{"formula": "CuIn₅S₄Se₄", "sg": "P4̄2m, No. 111", "xc": "M06", "theoretical smallest direct gap [eV]": 1.877}
{"formula": "CdZn4SeTe4", "sg": "R3m", "case": "+1.2% biaxial strain in the (10-10) plane", "xc": "hybrid DFT (HSE06)", "theoretical smallest direct gap [eV]": 1.147, "energy relative to the unstrained cell [meV/atom]": 2.243, "mean in-plane stress, positive in tension [GPa]": 1.020}
{"formula": "Na₂SrPbBr₆", "sg": "R3, No. 146", "case": "lattice fixed to that of Na₂SrPbCl₆", "xc": "TASK", "theoretical smallest direct gap [eV]": 5.316}
{"formula": "Ba₄Ti₃O₁₀", "sg": "I4/mmm, No. 139", "case": "lattice fixed to that of Ba₄Ge₃O₁₀", "xc": "hybrid DFT (HSE06)", "theoretical smallest direct gap [eV]": 3.384}
{"formula": "Mg₄SnZnO₆", "sg": "C2/m, No. 12", "xc": "optB86b-vdW", "theoretical smallest direct gap [eV]": 1.547}
{"formula": "Cs₂AgBiBr₆", "sg": "Fm3̄m, No. 225", "case": "+1.5% biaxial (001) strain at constant perpendicular cell length", "xc": "M11", "theoretical smallest direct gap [eV]": 7.866, "experimental value": "Cs2AgBiBr6 (Fm-3m): smallest direct gap 2.5 eV (film, optical absorption)"}
{"formula": "Tl₂PtCl₅Br (100)", "sg": "I4mm, No. 107", "case": "film thickness 6.9 Å", "xc": "r²SCAN+rVV10", "theoretical smallest direct gap [eV]": 1.899}
{"formula": "NaYRuH6", "sg": "F-43m", "case": "-2.4% biaxial strain in the (111) plane, other dimensions held", "xc": "WC", "theoretical smallest direct gap [eV]": 2.550}
{"formula": "Cu2SiO3", "sg": "Cmc21", "case": "+1.6% biaxial strain in the (100) plane, other dimensions held", "xc": "HSE06+D3(BJ)", "theoretical smallest direct gap [eV]": 2.742, "energy relative to the unstrained cell [meV/atom]": 7.225, "mean in-plane stress, positive in tension [GPa]": 5.749}
{"formula": "TiAs₂O₆F₂", "sg": "P3̄m1, No. 164", "xc": "rVV10", "theoretical smallest direct gap [eV]": 2.263}
{"formula": "AlB4As5", "sg": "Imm2", "xc": "DFT (PBEsol)", "theoretical smallest direct gap [eV]": 0.356}
{"formula": "AlInB₈P₆Sb₄", "sg": "Pm, No. 6", "case": "uniaxially strained by +2% along [010]", "xc": "M06-SX", "theoretical smallest direct gap [eV]": 0.927}
{"formula": "Sr₂OTe (100)", "sg": "Cmcm, No. 63", "case": "film thickness 10.6 Å", "xc": "HISS", "theoretical smallest direct gap [eV]": 2.191}
{"formula": "post-perovskite CaSnO₃", "xc": "hybrid DFT (HSE06)", "theoretical smallest direct gap [eV]": 4.271}
{"formula": "AlCl₃", "sg": "R3̄, No. 148", "xc": "HSE06+D3", "theoretical smallest direct gap [eV]": 7.036}
{"formula": "InAl₃P₄", "sg": "Cm, No. 8", "xc": "hybrid DFT (HSE06)", "theoretical smallest direct gap [eV]": 2.430}
{"formula": "RbKAuAs", "sg": "P21/m", "xc": "WC", "theoretical smallest direct gap [eV]": 0.907}
{"formula": "K2SiAsP", "sg": "Ima2", "case": "-2.4% uniaxial strain along [001], other dimensions held", "xc": "r²SCAN50", "theoretical smallest direct gap [eV]": 4.558}
{"formula": "BiNbO4", "sg": "Cmc21", "xc": "hybrid DFT (HSE06)", "theoretical smallest direct gap [eV]": 3.926, "experimental value": "BiNbO4 (P-1): optical gap 3.36 eV (at an unstated temperature, by diffuse reflectance, on a polycrystal)"}
{"formula": "HfZrSnS₆", "sg": "R3, No. 146", "case": "lattice fixed to that of HfTiSnS₆", "xc": "DFT (r2SCAN)", "theoretical smallest direct gap [eV]": 1.478}
{"formula": "SbIn₃S₆", "sg": "P2₁/m, No. 11", "xc": "TASK", "theoretical smallest direct gap [eV]": 2.475}
{"formula": "W₃MoSe₈", "sg": "P6̄m2, No. 187", "case": "lattice fixed to that of W₃MoS₈", "xc": "r²SCAN+SOC", "theoretical smallest direct gap [eV]": 1.488}
{"formula": "AuInS₂", "sg": "Pna2₁, No. 33", "xc": "MS2", "theoretical smallest direct gap [eV]": 2.121}
{"formula": "Hf₄ZrSnN₈", "sg": "Amm2, No. 38", "case": "uniaxially strained by +2.4% along [010]", "xc": "MS2", "theoretical smallest direct gap [eV]": 0.699}
{"formula": "Pb₄SSe₂Te", "sg": "R3m, No. 160", "xc": "HSE03", "theoretical smallest direct gap [eV]": 0.790}
{"formula": "RbInO2", "sg": "R-3m", "xc": "DFT (PBEsol)", "theoretical smallest direct gap [eV]": 2.336}
{"formula": "BaAgPSe₃", "sg": "P2₁/m, No. 11", "xc": "hybrid DFT (HSE06)", "remark": "doubtful", "theoretical smallest direct gap [eV]": 0.504}
{"formula": "Ga₄BAs₅", "sg": "R3m, No. 160", "case": "uniaxially strained by +0.5% along [112̄0]", "xc": "r²SCAN+D4", "theoretical smallest direct gap [eV]": 0.209}
{"formula": "ZrS₃", "sg": "P2₁/m, No. 11", "case": "-2.4% biaxial strain parallel to (001)", "xc": "DFT (LDA)", "theoretical smallest direct gap [eV]": 0.756, "experimental value": "unstrained ZrS3 (ZrSe3 type, P21/m): smallest direct gap 2.57 eV (single crystal, E perpendicular to b, optical absorption)"}
{"formula": "Y₂SnTe₄", "sg": "Cm, No. 8", "case": "under 2 GPa", "xc": "hybrid DFT (HSE06)", "theoretical smallest direct gap [eV]": 1.026, "hole mass (harmonic mean over directions) [m_e]": 0.607}
{"formula": "InAlPAs", "sg": "Pmm2", "xc": "hybrid DFT (HSE06)", "theoretical smallest direct gap [eV]": 1.868}
{"formula": "InF", "sg": "I4/mmm, No. 139", "xc": "r²SCAN+rVV10", "theoretical smallest direct gap [eV]": 1.991}